Computed values

With DFT (r2SCAN), we obtain for SnMoO$_4$ in #198 a volume of 16.4 Å³ per atom.

With DFT (r2SCAN), we obtain for Ag$_2$HgBr$_4$ in #82 a volume of 31.8 Å³ per atom.

With DFT (r2SCAN), we obtain for Li4Pd2As in R-3m a volume of 13.7 Å³ per atom.

With SCAN, we obtain for Pb2SnS2Se in I4/mmm a volume of 26.5 Å³ per atom.

Experiment gives unstrained C (Fd-3m) a volume of 5.67 Å³/atom (323 K, diffraction). With LCBOP (force field), we obtain for diamond (C) (biaxially strained by +1.6% in the (001) plane) a volume of 5.8 Å³ per atom.

Calculations on Zr2CN in P-3m1 with DFT (LDA) yield a volume of 12.0 Å³ per atom.

Calculations on LaPt$_4$Cd in #123 with DFT (r2SCAN) yield a volume of 18.2 Å³ per atom.

With optB86b-vdW, we obtain for ScGaN$_2$ in #166 a volume of 10.4 Å³ per atom.

With r2SCAN+rVV10, we obtain for MnCrTe$_2$ in #164 a volume of 23.6 Å³ per atom.

Experimentally, SiC (F-43m) has a volume of 10.35 Å³/atom (diffraction). With PET-OMat-S (machine-learned potential), we obtain for 3C-SiC a volume of 10.5 Å³ per atom.

In the lab, LaIrSi3 (I4mm) shows a volume of 18.04 Å³/atom (diffraction). With DFT-PBE, we obtain for LaIrSi$_3$ in #107 a volume of 18.3 Å³ per atom.

With DFT (r2SCAN), we obtain for CsLi$_3$Cd$_2$Te$_4$ in #119 a volume of 31.4 Å³ per atom.

Calculations on InScN$_2$ in #115 with PET-OMat-S (machine-learned potential) yield a volume of 15.4 Å³ per atom.

Calculations on NiFeOF$_3$ in #47 with r2SCAN+U yield a volume of 11.0 Å³ per atom.

Calculations on Ga$_8$B$_9$N$_9$Se$_8$ in #166 with r2SCAN+rVV10 yield a volume of 16.5 Å³ per atom.

Calculations on Hg3GaOF7 in P3m1 with r2SCAN+D4 yield a volume of 15.3 Å³ per atom.

Calculations on Hf$_2$Pt in #139 with DFT (r2SCAN) yield a volume of 19.2 Å³ per atom.

In the lab, Rb2S3 (Cmc21) shows a volume of 30.28 Å³/atom (diffraction). Calculations on Rb$_2$S$_3$ in #36 with r2SCAN+rVV10 yield a volume of 29.5 Å³ per atom.

Experiment gives Li2AgBi (F-43m) a volume of 19.10 Å³/atom (diffraction). Calculations on Li2AgBi in F-43m with DFT-PBE yield a volume of 20.0 Å³ per atom.

Calculations on LT-TiPtGe with DFT-PBE yield a volume of 17.9 Å³ per atom.

With DFT-PBEsol, we obtain for KAg2Sn2 in I4/mmm a volume of 26.1 Å³ per atom.

With DFT-PBE, we obtain for SrZnB2O5 in C2221 a volume of 12.5 Å³ per atom.

With DFT (r2SCAN), we obtain for ThIrGe3 in I4mm a volume of 19.6 Å³ per atom.

As measured, MgMoN2 (P63/mmc) at ambient pressure has a volume of 9.68 Å³/atom (298 K, diffraction). Calculations on layered hexagonal MgMoN$_2$ (at 16 gigapascals) with DFT-PBEsol yield a volume of 9.1 Å³ per atom.